Ca$_2$RhAg$_3$ [R$\bar{3}$m, #166]
functional: PET-OMAD, Reuss's bound at 300 K (on a structure that the potential relaxed and DFT didn't)
Reuss bulk modulus at room temperature from a machine-learning interatomic potential: 78 GPa

Si(111) terminated with 2/3 H and 1/3 Cl under −3% strain
functional: GGA-PBEsol
grafting energy (ΔE$_{graft}$): -0.236 eV per site

Sr$_2$HgWO$_6$ [I4/m, #87]
functional: r2SCAN+rVV10
magnetization M: 0.00 μB per atom

NiPtAl$_2$ [P4/mmm, #123]
functional: PET-OMAD-S (machine-learned potential)
remark: doubtful: the cell and its end members may not have kept one structure
ΔE$_{mix}$ vs. Pm$\bar{3}$m NiAl and Pm$\bar{3}$m PtAl: 10.94 meV/atom

spinel ZnCr$_2$Se$_4$
functional: r²SCAN
largest atomic magnetic moment: 2.92 μ_B
saturation magnetisation μ_0M_s: 0.48 T
energy of the lowest non-ferromagnetic order relative to the ferromagnetic state: 9 meV per magnetic atom
experiment: ordered moment 3.04 μB (for Cr, 1.5 K, powder neutron diffraction), saturation moment per atom 0.8571 μB (spinel, 2 K, magnetisation)

GeSi$_3$ [P3m1, #156], (0001) plane strained biaxially by -0.8%
functional: PET-OMat-S (machine-learned potential)
cell volume per atom: 20.9 Å³/atom

Bi3SbTe6 [Cm], sheet, 1 layer
functional: SevenNet-0+D3(BJ) (machine-learned potential)
energy of cleavage: 0.43 J/m²

rutile zinc difluoride, (001) plane strained biaxially by +2%
functional: mBJ
calculated electronic band gap: 6.67 eV
experiment: unstrained ZnF2 (P42/mnm): band gap 7.0 eV